| compound | symmetry | case | theory | remark | result | experiment |
|---|---|---|---|---|---|---|
| B2 LaMg | - | - | DFT (r2SCAN) | - | density 4.30 g cm⁻³; energy relative to the most stable decomposition products -6 meV per atom; atomisation energy per atom 2.95 eV atom⁻¹ | - |
| BaZrF6 | Cmme | -1.5% biaxial strain in the (001) plane | DFT (r2SCAN) | - | strain energy Es 2.649 meV per atom; direction-averaged in-plane stress σip (positive for tension) -1.839 GPa | - |
| RbCdAsBr₃Cl₃ | P1 | - | hybrid DFT (HSE06) | - | V/N 34.3 Å³/atom | - |
| Sc-W-Mn compound Sc₂WMn₆ | I4₁/amd | double counting: fixed, bands: r2scan, kelvin: 600 | r²SCAN+DMFT at 600 K with a fixed double counting, paramagnetic | - | DMFT bandgap Eg in the PM phase 0.0 eV; largest unscreened (instantaneous) local moment along one axis within DMFT 2.42 μ_B | - |
| (110) diopside-type CaMgGe₂O₆ surface | - | O-terminated, with Ca beneath | DFT (r2SCAN) | - | occupied surface-state energy relative to the VBM 0.21 eV; direction-averaged surface stress (tensile positive) 1.5 N/m | - |
| Nb₃Sn(100) deposited on Ca₃WO₆(010) | - | - | r²SCAN+rVV10 | this method failed a lab check: work of separation | interface separation energy 1.94 J m-2 | - |
| La₂O₂(O₂) | C2/m | nitrogen-on-oxygen substitution (NO), Wyckoff 4i, at 0.43 0 0.57 in direct coordinates | r²SCAN with HSE06 band edges | - | unpaired electron count at charge +1 2; unpaired electron count at charge 0 1; unpaired electron count at charge -1 0.00 | - |
| amorphous Fe–Co–B (61 at.% Fe, 27 at.% Co and 12 at.% B) | - | - | DFT (r2SCAN) | a learned potential made the glass; this method failed its lab check | lattice thermal conductivity at room temperature 0.99 W m-1 K-1 | - |
| sodium lithium calcium bromide NaLiCaBr₄ | Imma | - | r²SCAN+rVV10 | - | CBM effective mass 0.77 mₑ | - |
| ScAgPo₂ | P3̄m1 | - | r²SCAN+rVV10 | without LO-TO splitting | ω_max(Γ) 213 cm-1 | - |
| NbMoSeTe₃ | P3m1 | - | r²SCAN+rVV10 | doubtful: two programs disagree under rVV10 | N(E) within ~0.2 eV of EF 0.263 states/eV per atom | - |
| Zr-Co-Ga compound Zr₃Co₂Ga₃ | Cmcm | - | DFT (r2SCAN) | - | EFG Vzz (Co) 4.47 ×10²¹ V/m²; ηQ(Co) 0.18; Co quadrupolar coupling constant CQ (absolute value) 45.3 MHz; highest nuclear quadrupole resonance frequency of cobalt 9.68 MHz | - |
| lithium magnesium silicide Li₂MgSi | P4̄3m | magnesium-on-lithium antisite (MgLi), Wyckoff position 3d (0.5, 0, 0) | r²SCAN with HSE06 band edges | - | (1+/0) level relative to the valence band maximum 0.48 eV; (1+/0) level's depth below the conduction band minimum 0.02 eV | - |
| YNi5Ge2 | Immm | - | DFT (r2SCAN) | - | Y 4d PDOS at EF (states/eV/Y atom) 0.34; Ni 3d PDOS at EF (states/eV/Ni atom) 0.67; Ge 4s PDOS at EF (states/eV/Ge atom) 0.018; Ge 4p PDOS at EF (states/eV/Ge atom) 0.33 | - |
| Sn₂Pb₆Se₆TeS | Imm2 | - | MS2 | doubtful: it includes the strain energy of another functional's geometry | E_form -0.46 eV atom⁻¹ | - |
| TiN(100) deposited on HfGe₂(010) | - | - | r²SCAN+rVV10 | - | interface separation energy 1.67 J m-2; closest atomic contact across the interface 2.13 angstrom; work function of TiN minus that of HfGe₂ -1.06 eV | - |
| calcium rhodium palladium phosphide CaRhPdP₂ | I4̄m2 | - | DFT (r2SCAN) | - | elastic constant C11 198 GPa; elastic constant C12 80.4 GPa; elastic constant C13 110 GPa; elastic constant C33 241 GPa; elastic constant C44 66.7 GPa; elastic constant C66 17.9 GPa | - |
| delafossite LuAgO₂ | - | - | hybrid DFT (HSE06) | - | calculated minimum direct energy gap 4.38 eV | - |
| fayalite (Fe₂SiO₄) | - | - | r²SCANh | - | largest site-resolved magnetic moment 3.47 μ_B; magnetisation μ0M 0.00 T; lowest energy among non-FM spin configurations, referenced to FM -18 meV per magnetic atom | ordered moment 4.27 μB (olivine, for Fe, 40 K, neutron powder diffraction) |
| Pd-Ag compound Pd₄Ag₅ | C2/m | - | DFT (r2SCAN) | doubtful: two programs disagree under PBEsol | real part of the complex refractive index at 193 nm 0.974 | - |
| Ca5Ge3 | I4/mcm | - | DFT (r2SCAN) | - | root-mean-square displacement of Ca along one axis at 298 K 0.113 angstrom; root-mean-square displacement of Ge along one axis at 298 K 0.100 angstrom | - |
| Si3GeC6 | Cm | - | DFT (r2SCAN) | - | calculated bandgap 1.03 eV | - |
| Y-Ta-Fe compound YTaFe₄ | F4̄3m | - | DFT (r2SCAN) | - | ε2^inter(3 eV) 19; ε2^inter(5 eV) 5.9 | - |
| Ta-Rh-Sn compound TaRh₉Sn₂ | P4/mmm | - | DFT (r2SCAN) | - | mean ε2 over 800–2500 nm (interband only, no Drude term) 51 | - |
| barium lead sulfide BaPbS₂ | R3̄m | - | DFT-PBEsol | - | ε∞ (isotropic average) 7.651; static refractive index n(0) averaged over directions 2.766; birefringence (ne − no) -0.178 | - |
| CeSbBr₆ | C2/m | - | r²SCAN+rVV10 shifted to the HSE06 gap | - | zero-frequency electronic refractive index 2.00; electronic dielectric constant 3.99; real part of the complex refractive index at 589 nm 2.05; optical anisotropy Δn in the long-wavelength limit 0.096; birefringence (λ = 589 nm) 0.114; Abbe number Vd 24 | - |
| magnesium indium selenide Mg₃In₂Se₆ | R3 | negative charge carriers (e⁻) | r²SCAN with spin–orbit coupling | - | S at carrier concentration 1e+18 cm⁻³ and T = 900 K -442 uV/K; S at carrier concentration 1e+19 cm⁻³ and T = 900 K -250 uV/K; S at carrier concentration 1e+20 cm⁻³ and T = 900 K -97 uV/K | - |
| rosiaite-type CaSb₂O₆ | - | native antimony interstitial (Sbᵢ) | r²SCAN with HSE06 band edges | further charges may be stable | emission bandwidth at room temperature for electron capture by a center of charge +2 0.55 eV | - |
| Ca-Zn-Ga compound Ca₄Zn₃Ga | R3̄m | - | DFT (r2SCAN) | - | ε2^inter(3 eV) 5.9; ε2^inter(5 eV) 5.0 | - |
| SrHf2S4 | Cmcm | - | DFT (r2SCAN) | - | ε2^inter(3 eV) 3.2; ε2^inter(5 eV) 6.6 | - |
| θ-Fe₄Al₁₃ | - | - | DFT (r2SCAN) | - | spin magnetic moment μS on the iron atom 0.97 μ_B | - |
| calcium scandium titanium oxide CaSc₂TiO₆ | R3 | hydrogen at an interstitial site (Hᵢ), growth conditions most conducive to defect formation | r²SCAN with HSE06 band edges | - | formation energy with the Fermi level at midgap 0.45 eV | - |